{"compound": "silver gallium selenide", "space_group": "R-3m", "method": "DFT (PBEsol)", "lowest optical phonon at the zone centre (negative if imaginary) [cm⁻¹]": 60.43}
{"compound": "Hf3ZrO8", "space_group": "C2/m", "method": "GAM", "lowest optical phonon at the zone centre (negative if imaginary) [cm⁻¹]": 80.64}
{"compound": "BaYAgSe3", "space_group": "Cmcm", "method": "r2SCAN meta-GGA", "lowest optical phonon at the zone centre (negative if imaginary) [cm⁻¹]": 46.44, "mean lattice thermal conductivity at 300 K [W/(m K)]": 1.487, "mean lattice thermal conductivity at 300 K with a single isotope of each element [W/(m K)]": 1.495}
{"compound": "germanium dioxide", "space_group": "Ima2", "system": "ε_[100] = +2%, uniaxial", "method": "r2SCAN meta-GGA", "lowest optical phonon at the zone centre (negative if imaginary) [cm⁻¹]": 79.66, "mean electronic relative permittivity": 2.321, "long-wavelength refractive index (mean over directions)": 1.523, "lab value": "unstrained GeO2 (P42/mnm): electronic permittivity = 4.1 (in the basal plane); unstrained GeO2 (quartz, P3121): refractive index = 1.735"}
{"compound": "fluorite-type PtSn2", "space_group": "Fm-3m", "system": "biaxial ε∥ = +2.4%, (110) plane", "method": "r2SCAN meta-GGA", "lowest optical phonon at the zone centre (negative if imaginary) [cm⁻¹]": 107.8}
{"compound": "CdNbPt2", "space_group": "P4/mmm", "method": "DFT (PBEsol)", "lowest optical phonon at the zone centre (negative if imaginary) [cm⁻¹]": 87.24}
{"compound": "BaSrSn2S4", "space_group": "P2/m", "method": "DFT (PBEsol)", "lowest optical phonon at the zone centre (negative if imaginary) [cm⁻¹]": -47.25}
{"compound": "Cu2SiO3", "space_group": "Cmc21", "system": "biaxial ε∥ = +0.8%, (100) plane", "method": "PET-MAD-S 1.6+D3(BJ) (machine-learned potential)", "lowest optical phonon at the zone centre (negative if imaginary) [cm⁻¹]": 59.32}
{"compound": "CoAgTe4", "space_group": "P2/m", "system": "at 1 GPa", "method": "SevenNet-l3i5 (machine-learned potential)", "lowest optical phonon at the zone centre (negative if imaginary) [cm⁻¹]": 47.56}
{"compound": "zinc-blende CdTe", "space_group": "F-43m", "system": "+1.6% uniaxial strain along [110], other dimensions held", "method": "MACE-MPA-0 (machine-learned potential)", "lowest optical phonon at the zone centre (negative if imaginary) [cm⁻¹]": 119.6}
{"compound": "Zn2ScAl3O8", "space_group": "R-3m", "method": "SG4", "lowest optical phonon at the zone centre (negative if imaginary) [cm⁻¹]": 165.9}
{"compound": "B3As2Sb", "space_group": "I-4m2", "system": "at 10 GPa", "method": "DFT (PBEsol)", "lowest optical phonon at the zone centre (negative if imaginary) [cm⁻¹]": 131.0, "mean lattice thermal conductivity at 300 K [W/(m K)]": 325.7, "lattice thermal conductivity across the c axis at 300 K [W/(m K)]": 387.2, "mean lattice thermal conductivity at 300 K with a single isotope of each element [W/(m K)]": 377.6}
{"compound": "WO3", "space_group": "P21/c", "method": "DFT (PBEsol)", "lowest optical phonon at the zone centre (negative if imaginary) [cm⁻¹]": 15.15}
{"compound": "Sc2AlN3", "space_group": "I4/mmm", "system": "+0.75% uniaxial strain along [001]", "method": "HSE06 hybrid DFT", "lowest optical phonon at the zone centre (negative if imaginary) [cm⁻¹]": 82.00}
{"compound": "La2NiZn", "space_group": "Amm2", "method": "HSE06 hybrid DFT", "lowest optical phonon at the zone centre (negative if imaginary) [cm⁻¹]": 39.43}
{"compound": "zinc tin phosphide", "space_group": "R3m", "method": "r2SCAN meta-GGA", "lowest optical phonon at the zone centre (negative if imaginary) [cm⁻¹]": 63.67}
{"compound": "WTa2Mo6", "space_group": "P-31m", "method": "EAM (force field)", "lowest optical phonon at the zone centre (negative if imaginary) [cm⁻¹]": 89.87}
{"compound": "ThSiSe", "space_group": "I4/mmm", "system": "+3% shear strain between [110] and [001]", "method": "r2SCAN meta-GGA", "lowest optical phonon at the zone centre (negative if imaginary) [cm⁻¹]": -199.8}
{"compound": "TiIrCoAl", "space_group": "P4mm", "method": "DFT (PBEsol)", "lowest optical phonon at the zone centre (negative if imaginary) [cm⁻¹]": 153.2}
{"compound": "Heusler TiCu2Al", "system": "biaxial ε∥ = +2%, (110) plane", "method": "DFT (PBEsol)", "lowest optical phonon at the zone centre (negative if imaginary) [cm⁻¹]": 123.1}
{"compound": "Ce2N2Se", "space_group": "P-3m1", "method": "r2SCAN meta-GGA", "lowest optical phonon at the zone centre (negative if imaginary) [cm⁻¹]": 117.1}
{"compound": "MnAl", "space_group": "P4/mmm", "system": "at 5 GPa", "method": "BEEF-vdW", "lowest optical phonon at the zone centre (negative if imaginary) [cm⁻¹]": 345.0}
{"compound": "Ti2W2CN", "space_group": "Imm2", "method": "DFT (PBEsol)", "lowest optical phonon at the zone centre (negative if imaginary) [cm⁻¹]": 119.2, "electron-phonon coupling constant λ": 0.691, "electrons' mean free path at 300 K [nm]": 2.555}
{"compound": "MgCuO2", "space_group": "Cmme", "system": "uniaxial ε_[010] = +3%, ε⊥ = 0", "method": "DFT (PBEsol)", "lowest optical phonon at the zone centre (negative if imaginary) [cm⁻¹]": 55.99}
{"compound": "IrPTe", "space_group": "P213", "method": "SOGGA11", "lowest optical phonon at the zone centre (negative if imaginary) [cm⁻¹]": 108.1, "mean electronic relative permittivity": 18.03, "long-wavelength refractive index (mean over directions)": 4.246, "birefringence (extraordinary less ordinary index)": 0.000}
{"compound": "BaSrAu4Ag2Zn4", "space_group": "C2/m", "system": "pressurized to 6 GPa", "method": "r2SCAN meta-GGA", "lowest optical phonon at the zone centre (negative if imaginary) [cm⁻¹]": 36.21}
{"compound": "HfAuLi2", "space_group": "F-43m", "method": "DFT-LDA", "lowest optical phonon at the zone centre (negative if imaginary) [cm⁻¹]": 130.2}
{"compound": "rocksalt titanium carbide", "system": "ε_[001] = +1.5%, uniaxial", "method": "HSE06 hybrid DFT", "lowest optical phonon at the zone centre (negative if imaginary) [cm⁻¹]": 489.7}
{"compound": "KRbH2F4", "space_group": "I422", "system": "pressurized to 8 GPa", "method": "DFT (PBEsol)", "lowest optical phonon at the zone centre (negative if imaginary) [cm⁻¹]": 53.83, "mean electronic relative permittivity": 2.122, "long-wavelength refractive index (mean over directions)": 1.457, "birefringence (extraordinary less ordinary index)": -0.017}
{"compound": "MgAg2SnS4", "space_group": "P-42m", "system": "biaxial ε∥ = -3%, (001) plane", "method": "r2SCAN meta-GGA", "lowest optical phonon at the zone centre (negative if imaginary) [cm⁻¹]": 33.73}
{"compound": "SeO2", "space_group": "Fdd2", "method": "r2SCAN meta-GGA", "lowest optical phonon at the zone centre (negative if imaginary) [cm⁻¹]": -108.4}
{"compound": "BaSrCa2O2S2", "space_group": "P3m1", "method": "DFT (PBEsol)", "lowest optical phonon at the zone centre (negative if imaginary) [cm⁻¹]": 52.53}